Computed values

r²SCAN run on L11 PtAg (space group R-3m) finished: V/N = 16.0 A^3/atom
r²SCAN run on LaPt2Si (space group Amm2) finished: V/N = 20.0 A^3/atom
GGA-PBE run on Mg2In6Bi (space group P-31m) finished: V/N = 26.8 A^3/atom
r²SCAN run on Tl3AsO4 (thallous arsenate) (space group P6_3) finished: V/N = 21.5 A^3/atom
LAK run on Cd2ZnTe3 (space group I-4m2) finished: V/N = 35.0 A^3/atom
PET-MAD-S 1.6 (machine-learned potential) run on ZnTe (space group F-43m), +1% uniaxial strain along [111] finished: V/N = 28.7 A^3/atom [lab value: unstrained ZnTe (F-43m): volume = 28.22 Å³/atom (diffraction)]
r2SCAN+rVV10 run on Tl2Mg2Te3 (space group R-3m) finished: V/N = 30.2 A^3/atom
r²SCAN run on Ti2VRu4Si (space group P4/mmm) finished: V/N = 13.6 A^3/atom
r²SCAN run on K2CoO3 (space group Cmcm) finished: V/N = 17.9 A^3/atom
rSCAN run on half-Heusler yttrium platinum antimonide finished: V/N = 23.8 A^3/atom [lab value: volume = 23.05 Å³/atom (diffraction)]
r²SCAN run on CoGaGe (space group P4/nmm) finished: V/N = 14.2 A^3/atom
r²SCAN run on Ba3V2S8 (space group R-3m) finished: V/N = 26.3 A^3/atom
HSE run on LaScN2 (space group P6_3/mmc) finished: V/N = 14.2 A^3/atom
SCAN run on AlB2-type ZrB2 (space group P6/mmm) finished: V/N = 10.2 A^3/atom [lab value: volume = 10.18 Å³/atom (diffraction)]
SCAN run on 3C-gallium monophosphide finished: V/N = 20.2 A^3/atom [lab value: volume = 20.24 Å³/atom (diffraction)]
r²SCAN run on Ba2Rh9Cd2In6 (space group R-3m) finished: V/N = 19.5 A^3/atom
GGA-PBE run on BN (boron nitride) (space group F-43m), -1% biaxial strain parallel to (110) finished: V/N = 5.9 A^3/atom [lab value: unstrained BN (F-43m): volume = 5.91 Å³/atom (diffraction)]
PET-OMAD-S (machine-learned potential) run on fluorite-type LuH2 (space group Fm-3m) finished: V/N = 10.2 A^3/atom [lab value: volume = 10.62 Å³/atom (diffraction)]
r²SCAN run on Mn2Ni2Cu (space group I4mm) finished: V/N = 12.2 A^3/atom
MACE-MPA-0 (machine-learned potential) run on TiHfCN (space group P3m1) finished: V/N = 11.1 A^3/atom
r²SCAN run on Cr2Fe3NiPt2 (space group Pm) finished: V/N = 13.0 A^3/atom
GGA-PBEsol run on C54 titanium disilicide (space group Fddd), pressurized to 2 GPa finished: V/N = 13.6 A^3/atom [lab value: TiSi2 (Fddd) at ambient pressure: volume = 14.14 Å³/atom (diffraction)]
PET-MAD-S 1.6 (machine-learned potential) run on InAl2P2As (space group P3m1) finished: V/N = 23.0 A^3/atom
DFT-LDA run on rock-salt ZrN (space group Fm-3m), at 10 GPa finished: V/N = 11.2 A^3/atom [lab value: ZrN (Fm-3m) at ambient pressure: volume = 11.99 Å³/atom (diffraction)]
GGA-PBEsol run on rhombohedral elemental antimony (space group R-3m), pressurized to 0.5 GPa finished: V/N = 29.5 A^3/atom [lab value: Sb (R-3m) at ambient pressure: volume = 29.99 Å³/atom (78 K, diffraction)]
r²SCAN run on TaVMoP3 (space group P3m1) finished: V/N = 14.5 A^3/atom
r²SCAN run on BaAl2 (space group Fd-3m) finished: V/N = 25.6 A^3/atom
r2SCAN+rVV10 run on PtBr2F (space group Immm) finished: V/N = 22.1 A^3/atom
PET-OMat-S (machine-learned potential) run on SrCd (space group Pm-3m) finished: V/N = 33.8 A^3/atom [lab value: volume = 32.07 Å³/atom (diffraction)]
r2SCAN+rVV10 run on Cd(OH)Cl (cadmium hydroxide chloride) (space group P6_3mc) finished: V/N = 14.7 A^3/atom [lab value: volume = 14.87 Å³/atom (diffraction)]
r2SCAN+U run on NaV2F5 (space group Imm2) finished: V/N = 16.1 A^3/atom
GGA-PBEsol run on Li2PdP2 (space group I4_1/amd) finished: V/N = 13.8 A^3/atom